First-principles data

## Sn₂Ta in #70
r²SCAN results
mean atomic volume: 22.4 A^3/atom
measured: volume = 22.04 Å³/atom (diffraction)

## PuNa₅O₅ in #12
r²SCAN results
mean atomic volume: 14.0 A^3/atom

## Ag₃RbCs₂As₂ in #166
r²SCAN results
mean atomic volume: 32.8 A^3/atom

## Mn₂V₁₃ in #2
r²SCAN results
mean atomic volume: 12.9 A^3/atom

## barite-type barium chromate
PET-OMAD-S (machine-learned potential) results
mean atomic volume: 15.1 A^3/atom
measured: volume = 15.38 Å³/atom (diffraction)

## Al₃Ni₆Mg in #11
r²SCAN results
mean atomic volume: 11.8 A^3/atom

## RhCaP in #187
OFR2 results
mean atomic volume: 19.2 A^3/atom

## W₂VC₃ in #194
r²SCAN results
mean atomic volume: 9.9 A^3/atom

## Ta₃Se₁₂I in #128
PET-OMat-S (machine-learned potential) results
mean atomic volume: 29.1 A^3/atom

## LuSeO₃F in #2, -0.5% biaxial strain in the (001) plane
GGA-PBEsol results
mean atomic volume: 15.4 A^3/atom

## MgTa2O6 in C2/m
r²SCAN results
mean atomic volume: 12.4 A^3/atom
measured: MgTa2O6 (P42/mnm): volume = 11.38 Å³/atom (diffraction)

## Rh₁₂Fe₃Cr in #123
r²SCAN results
mean atomic volume: 13.5 A^3/atom